First-principles data

Experiment gives bulk USbTe (P4/nmm) a band gap of 0 eV (a metal, no gap). DFT (PBEsol) gives the tetragonal USbTe(100) surface (space group P4/nmm) (6.4 Å slab) a calculated Eg of 0.00 eV.
r2SCAN meta-GGA predicts that tetragonal Ba2HfO4 (space group I4/mmm) has a convex hull distance ΔE_hull of 0.0 meV atom⁻¹, a cohesive energy (E_coh) of 6.54 eV per atom, a calculated density of 7.34 g/cm3 and a formation energy E_f calculated with spin–orbit coupling (SOC) of -3.421 eV per atom.
r2SCAN meta-GGA gives double perovskite Cs2AgInF6 (space group Fm-3m) an energy separation between the two highest valence bands of 0.00 eV.
r2SCAN meta-GGA gives hexagonal KGe3SbO9 (space group P-6c2) a convex hull distance ΔE_hull of 19 meV atom⁻¹, a cohesive energy (E_coh) of 4.71 eV per atom, a calculated density of 4.10 g/cm3 and a formation energy E_f calculated with spin–orbit coupling (SOC) of -1.808 eV per atom.
r2SCAN meta-GGA gives orthorhombic Sr3AgF7 (space group Cmcm) a hole effective mass along the c axis of 2.0 m0.
r2SCAN meta-GGA gives Ca3N2 (space group C2/m) a band-gap shift per unit pressure of 58.1 meV/GPa, a calculated band gap volume deformation potential of -4.34 eV, a calculated volume deformation potential of the minimum direct band gap of -4.70 eV and a bulk modulus of 74.8 GPa.
r2SCAN meta-GGA predicts that ZrNb2C2 (space group Immm) has a calculated density of 7.06 g/cm3, a decomposition energy (negative if stable) of 14 meV atom⁻¹, a cohesive energy (E_coh) of 7.50 eV per atom and a total density of states (TDOS) at EF of 0.29 per eV per atom.
r²SCAN+rVV10 predicts that monoclinic Cd2Sn2AsP3 (space group C2) has an effective mass of electrons normal to the (100) plane of 0.060 m0, an electron effective mass along the b axis of 0.067 m0 and an electron effective mass along the c axis of 0.070 m0.